Simulation summary

PBEsol+DMFT run on hexagonal MoP, [1-100] axis strained uniaxially by +0.8% finished: maximum dynamically screened moment of a d shell in the paramagnetic state = 0.100 μ_B, largest instantaneous d-electron local moment = 1.718 μ_B, quasiparticle mass enhancement 1/Z = 1.092
r2SCAN run on O11Sr4Ti4(001) surface in No. 38 finished: surface energy = 1.17 J m-2
r2SCAN run on orthoenstatite-type GeMgO3 finished: V/N = 11.3 Å³ per atom; vs measured: GeMgO3 (C2/c): volume 10.88 Å³/atom (293 K, diffraction)
HSE06 run on ClF2Rb3 in No. 71 finished: theoretical minimum direct energy gap = 6.40 eV, bandgap calculated with spin–orbit coupling (SOC) = 6.39 eV